Computed values

ZrGeTe4 [Cmc21] by rev-vdW-DF2 → ΔEf -0.52 eV/atom
IrRhIn₂ [Fm3̄m, #225] by r²SCAN → ΔEf -0.33 eV/atom
Ti₂Nb₃Ru₅ [P4/mmm, #123] by TM (remark: doubtful: it includes the strain energy of another functional's geometry) → ΔEf -0.43 eV/atom
copper diselenite [C2/c, #15] by SevenNet-0+D3(BJ) (machine-learned potential) (remark: not the ground state) → ΔEf -0.74 eV/atom
Co₅B₁₆ [Pmma, #51] by r²SCAN → ΔEf -0.11 eV/atom
SrNi₃ [R3̄m, #166] by MS-PBEl (remark: doubtful: it includes the strain energy of another functional's geometry) → ΔEf 0.04 eV/atom
Ag₄CuI₅ [I4̄, #82] by r2SCAN+rVV10 → ΔEf -0.23 eV/atom
C₁₀H₅FO₃ [P1̄, #2] by r2SCAN+rVV10 → ΔEf -0.34 eV/atom
RhSb3 [Im-3] by r2SCAN+D3 → ΔEf -0.44 eV/atom [lab value: formation enthalpy -135.2 kJ/mol (powder, high-temperature direct synthesis calorimetry)]
Sr2CuO2F2 [I4/mmm] by HSE → ΔEf -2.65 eV/atom
HgZr₂Mo [P4/mmm, #123] by PET-OMat-S (machine-learned potential) → ΔEf -0.15 eV/atom
CdWN₂ [P6₃mc, #186], no spin by r2SCAN+rVV10 → ΔEf -0.24 eV/atom